Computed values

| formula | symmetry | case | method | remark | result | observed |
|---|---|---|---|---|---|---|
| 3R-MoSe₂ | - | selenium vacancy, Wyckoff position 3a (0, 0, 0.42) | DD-RSH-CAM | - | acceptor level (0/-1) above Ev 0.73 eV; acceptor level (0/-1) below Ec 0.65 eV; double acceptor level (-1/-2) above Ev 1.17 eV; double acceptor level (-1/-2) below Ec 0.20 eV | - |
| LiYPtSi | F4̄3m | - | TASK | - | electron effective mass 0.48 mₑ | - |
| La₃MgO | Pm3̄m | - | DFT (r2SCAN) | - | E_f -1.3 eV/atom | - |
| LiTlGa₂Cl₈ | R3̄ | - | r2SCAN+rVV10 | - | electron density-of-states effective mass 1.9 mₑ; 300 K effective density of conduction-band states NC 6.8e+19 cm^-3; CB1–CB2 separation 0.22 eV; mh 7.4 mₑ; density-of-states mass md* for holes 15 mₑ; effective density of states for holes at T = 300 K 1.5e+21 cm^-3 | - |
| NiF₃ | C2 | - | r2SCAN+U shifted to the HSE06 gap | - | n(0) 2.08; clamped-ion dielectric permittivity ε(∞) 4.33; index of refraction n for 589 nm light 2.68; long-wavelength birefringence 0.333; 589 nm birefringence 1.174; direct absorption onset at α = 1 μm⁻¹ 2.11 eV | - |
| RbLiZn₂O₃ | P4₂/mnm | electrons | HSE06 + SOC | - | maximum PF/τ at 300 K 2.4 ×10¹⁰ W/(m K² s); maximum PF/τ at 600 K 6.6 ×10¹⁰ W/(m K² s); maximum PF/τ at 900 K 12 ×10¹⁰ W/(m K² s) | - |
| Y₂C₃N₆ | C2/m | +2.4% (001) biaxial strain | DD-r2SCANH | - | theoretical E_gap 4.4 eV | - |
| In2AlN3 | Cmc21 | - | hybrid DFT (HSE06) | - | theoretical direct gap Eg^dir 1.78 eV; theoretical band gap in the presence of spin-orbit coupling 1.78 eV | - |
| β-HfMo₂O₈ | - | niobium on the hafnium site | r2SCAN with HSE06 band edges | further charges may be stable | FWHM at 300 K of the luminescence from hole capture by a centre of charge 0 0.60 eV | - |
| Al₆AsP₂Sb₃ | C2/m | - | BEEF-vdW | - | E_f -0.1 eV/atom | - |
| Mg₂Pd₂In | Immm | - | DFT (r2SCAN) | - | absorption cross section per unit volume of a small sphere in water from 400 to 700 nm 23 μm²/μm³; absorption cross section per unit volume of a small sphere in water from 700 to 1350 nm 5.2 μm²/μm³ | - |
| LaPt₄Zn | P6̄m2 | - | DFT (r2SCAN) | - | theoretical band gap in the presence of spin-orbit coupling 0.00 eV | - |
| monoclinic CaGe₂O₅ | - | calcium antisite on the germanium site, Wyckoff 4a (0, 0, 0), at the chemical potential limit that most favors the defect | r2SCAN with HSE06 band edges | - | formation energy (charge -1, Fermi level at VBM) 6.13 eV; formation energy (charge -2, Fermi level at VBM) 8.13 eV | - |
| RbLiMg₃O₄ | Cm | - | DFT-PBEsol | - | E_f -2.3 eV/atom | - |
| ordered Hf₀.₅Ti₀.₅O₂ | P2₁2₁2 | temp. 300 K | DFT (r2SCAN) | - | upper cut-off frequency enclosing 50% of the integrated spectral thermal conductivity κ(ω) for 100 nm grains 80 cm⁻¹; upper cut-off frequency enclosing 90% of the integrated spectral thermal conductivity κ(ω) for 100 nm grains 282 cm⁻¹ | - |
| C6H2F4 | P21/c | at 6 GPa | PET-OMat-S+D3(BJ) (machine-learned potential) | - | V/N 9 Å^3/atom | C6H2F4 (P21/c) at ambient pressure: volume 11.81 Å³/atom (173 K, diffraction) |
| Ca2Y3Se6 | C2/m | - | r2SCAN+rVV10 | - | imaginary part of the dielectric constant due to interband transitions at 0.5 eV 0.16; imaginary part of the dielectric constant due to interband transitions at 0.75 eV 0.05; imaginary part of the dielectric constant due to interband transitions at 1 eV 0.02; imaginary part of the dielectric constant due to interband transitions at 1.25 eV 0.02; imaginary part of the dielectric constant due to interband transitions at 1.5 eV 0.07; imaginary part of the dielectric constant due to interband transitions at 2 eV 0.20 | - |
| TiIr₃(110) on top of Y₂O₃(110) | - | - | r2SCAN+rVV10 | - | shortest nearest-neighbour distance across the interface 2.04 Å; interface dipole (ID) 2.42 eV | - |
| (0 1 0)-oriented Ta₂Rh₃ surface | Fdd2 | d_slab = 13.1 Å | hybrid DFT (HSE06) | doubtful: it includes the strain energy of another functional's geometry | γ_surf 2.9 J/m^2 | - |
| CaNiPaS₄ | P2₁/m | - | DFT (r2SCAN) | - | average Ca Bader charge 1.55 e; average Ni Bader charge 0.38 e; average Pa Bader charge 2.24 e; average S Bader charge -1.04 e | - |
| ordered CdSn₀.₅Si₀.₅As₂ | I4̄2m | - | r2SCAN + SOC | The undoped crystal's own electrons and holes change the coefficient by 10 μV/K or more up to 10¹⁹ per cm³ at 300 K, up to 10²⁰ at 600 K and up to 10²⁰ at 900 K, and the second set's often at heavier doping and lower temperature too. Those values, of which some even have their sign reversed, hang on the gap, and on giving electrons and holes the same relaxation time. r2SCAN usually makes a gap too narrow | undoped electrical conductivity over relaxation time at 300 K 1.2 ×10¹⁸ per Ω m s; undoped electrical conductivity over relaxation time at 600 K 4.5 ×10¹⁸ per Ω m s; undoped electrical conductivity over relaxation time at 900 K 9.1 ×10¹⁸ per Ω m s | - |
| Ba₅CrN₅ | C2/m | temp. 300 K | r2SCAN+rVV10 | - | lattice component of thermal conductivity (κl) 2.7 W/m-K; isotopically pure lattice thermal conductivity 2.7 W/m-K; lattice thermal conductivity including grain-boundary scattering (100 nm grains) 1.7 W/m-K; thermal diffusivity of the lattice 1.9 mm²/s; volumetric heat capacity at constant volume 1.43 MJ/(m³ K); heat-capacity-weighted anharmonic linewidth-to-frequency ratio in percent 2.7 | - |
| Ba₂Pd₆AlAs | R3̄m | - | DFT (r2SCAN) | - | ħω_p 0.66 eV; √⟨v_F²⟩ 2.04 ×10⁵ m/s; product of resistivity and mean free path 299 ×10⁻¹⁶ Ω m²; lowest plasma frequency ωp 0.48 eV; maximum plasma frequency 0.74 eV; ρλ product along the best axis 249 ×10⁻¹⁶ Ω m² | - |
| ScAlN₂(010) [wurtzite (10-10)]/NdN(100) heterojunction, fit 2 | - | - | r2SCAN+rVV10 with HSE06 band edges | 4f levels left out | barrier height for holes going from ScAlN₂ to NdN -0.641 eV; barrier height for electrons going from NdN to ScAlN₂ 3.07 eV | - |